{"formula": "calcium thiogallate", "sg": "Cccm, #66", "xc": "DFT (r2SCAN)", "energy above hull [meV/atom]": 18, "cohesive energy [eV/atom]": 4.10, "density [g/cm³]": 3.29}
{"formula": "Mn2CoGe", "sg": "F-43m, #216", "case": "+1.5% strain applied along the [001] axis", "xc": "DFT-PBEsol", "remark": "doubtful", "lowest optical phonon at the zone centre (negative if imaginary) [cm⁻¹]": 212.4}
{"formula": "CsSbS2", "sg": "P21/c, #14", "xc": "r²SCAN+rVV10", "volume [Å³/atom]": 32.1, "measured": "volume 32.64 Å³/atom (diffraction)"}
{"formula": "La4CoIr", "sg": "Cmmm, #65", "xc": "DFT (r2SCAN)", "plasma frequency [eV]": 2.78, "rms Fermi velocity [×10⁵ m/s]": 3.54, "resistivity times mean free path [×10⁻¹⁶ Ω m²]": 23.7, "lowest plasma frequency [eV]": 2.50, "highest plasma frequency [eV]": 2.93, "resistivity times mean free path along best axis [×10⁻¹⁶ Ω m²]": 21.0}
{"formula": "LaMg2Ga", "sg": "Cmcm, #63", "xc": "DFT (r2SCAN)", "absorption of a small sphere in water (400 to 700 nm) [μm²/μm³]": 15, "absorption of a small sphere in water (700 to 1350 nm) [μm²/μm³]": 3.0}
{"formula": "K2PF5", "sg": "I4mm, #107", "xc": "SevenNet-l3i5 (machine-learned potential)", "remark": "without LO-TO splitting", "highest zone-center phonon frequency [cm-1]": 798}
{"formula": "Hg7S6Se", "sg": "R3m", "xc": "DFT (r2SCAN)", "lowest optical phonon at the zone centre (negative if imaginary) [cm⁻¹]": 13.96}
{"formula": "ordered Rb2Mg0.5Cd0.5Pb", "sg": "C2/m, #12", "case": "300 K", "xc": "DFT (r2SCAN)", "frequency below which heat is carried in 100 nm grains (50%) [cm-1]": 23, "frequency below which heat is carried in 100 nm grains (90%) [cm-1]": 54}
{"formula": "C4H6FeO6", "sg": "P212121, #19", "xc": "r²SCAN+U+rVV10", "bulk modulus [GPa]": 36}
{"formula": "Al3AsSb2", "sg": "I-4m2", "case": "-1.2% biaxial strain in the (001) plane", "xc": "optB86b-vdW", "energy relative to the unstrained cell [meV/atom]": 2.184, "mean in-plane stress, positive in tension [GPa]": -1.070}
{"formula": "NbMoCH", "sg": "I-4m2, #119", "xc": "DFT (r2SCAN)", "net magnetic moment [μB/atom]": 0.00}
{"formula": "CrSnSeF2", "sg": "P4/mmm", "xc": "DFT (r2SCAN)", "permittivity at 633 nm (ε1)": 8.7, "permittivity at 633 nm (ε2)": 18}